crystal, space group, system, functional, remark, result, experiment
Pa₃O₅Cl₅, "Amm2, No. 38", -, r²SCAN+rVV10, -, density 5.52 g/cm³; cohesive energy 6.20 eV/atom, -
TiAl3-type TaNi₃, -, -, DFT (r2SCAN), -, energy given off on taking up solid Mg 0.00 eV per atom, -
Na₂LiLuI₆, "C2, No. 5", -, DFT (r2SCAN), -, volume 38 Å³ per atom, -
Sr₂NiIrO₆, "C2/m, No. 12", -, PBE+U, -, computed least direct gap 0.37 eV, -
rock-salt tin monosulfide, -, -, vdW-DF-cx, -, computed band gap 0.0 eV, SnS (orthorhombic distorted rocksalt): band gap = 1.1 eV
alpha-magnesium pyrophosphate, "P2₁/c, No. 14", -, DFT (r2SCAN), -, "electronic permittivity 2.59; lowest optical vibration at Γ 75 cm⁻¹; highest vibration at Γ, with the longitudinal shift 1255 cm⁻¹", -
HfTiC2, R-3m, "neutral H interstitial, 28-atom cell, from the pure elements", MACE-MPA-0 (machine-learned potential), -, defect formation energy 0.5 eV, -
TlHgF₂, "C2/m, No. 12", -, r²SCAN+rVV10, -, energy of formation -1.6 eV per atom, -
KNiCrF6, P-31c, -, r²SCAN+U+rVV10, the magnetic order is undecided, net moment 0.1 μB per atom, -
CrOs₄, "P6₃/mmc, No. 194", -, DFT (r2SCAN), -, net moment 0.0 μB per atom, -
10^20 cm⁻³ Li-doped ZnTe from growth at 1000 °C and anion share 0.98, -, -, HSE (33% exact exchange) with Kumagai-Oba correction, -, acceptor level 0.0447 eV, -
NdTe2Se, Cmcm, -, optB86b-vdW, -, volume 29 Å³ per atom, volume = 28.31 Å³/atom (diffraction)
BiCdO2I, P21/m, -, r²SCAN+D4, -, exfoliation energy 33.8 meV/Å², -
Ni₃AsO₆, "P1, No. 1", -, r²SCAN+U, -, density 6.05 g/cm³, -
KCO, "I4/mmm, No. 139", -, DFT (r2SCAN), -, computed Kane energy of the transition across the least direct gap 0.20 eV, -
rutile iridium oxide, -, -, DFT (PBEsol), -, density 11.81 g/cm³; mean distance to the nearest neighbour 1.953 Å; lattice constant a 4.472 Å; lattice constant c 3.154 Å; mean distance from the Ir site to its 6 nearest neighbours 1.976 Å, "density = 11.7 g/cm³, a = 4.49, c = 3.14 Å (rutile)"